DFT results

We ran PBEsol on Hf2BSe (R3m, #160) (on the lattice of Hf2CSe) and found that its ρ(300 K) is 29.0 μΩ cm.
When Pd3Sc2Ca (P4/mmm, #123) is calculated with r²SCAN, the ρ(300 K) is 10.0 μΩ cm.
In experiments on Ni4Mo (I4/m), the resistivity is 48 μΩ cm (298 K). We ran r²SCAN on Ni4Mo (I4/m, #87) and found that its ρ(300 K) is 33.0 μΩ cm.
When ordered PtHg0.25Zn0.75 (P4/mmm, #123) is calculated with r²SCAN, the ρ(300 K) is 4.1 μΩ cm.
When PtHoGe (Pnma, #62) is calculated with r²SCAN, the ρ(300 K) is 34.2 μΩ cm.
We ran PBEsol on Ti2NP (R3m, #160) (remark: doubtful) and found that its ρ(300 K) is 19.2 μΩ cm.
When TaRuRhNi (Pmmm) is calculated with PBEsol, the ρ(300 K) is 14.8 μΩ cm.
When TiTa3 (R3m) is calculated with r²SCAN, the ρ(300 K) is 69.4 μΩ cm.
When Al3CuIrMo3 (P3m1, #156) is calculated with r²SCAN, the ρ(300 K) is 44.4 μΩ cm.
We ran PBEsol on Co5Al (Cmmm) and found that its ρ(300 K) is 10.0 μΩ cm.
When AlZrHf2 (P4/mmm, #123) is calculated with r²SCAN, the ρ(300 K) is 38.2 μΩ cm.
When Zr3HfN (Pm-3m, #221) is calculated with r²SCAN, the ρ(300 K) is 30.0 μΩ cm.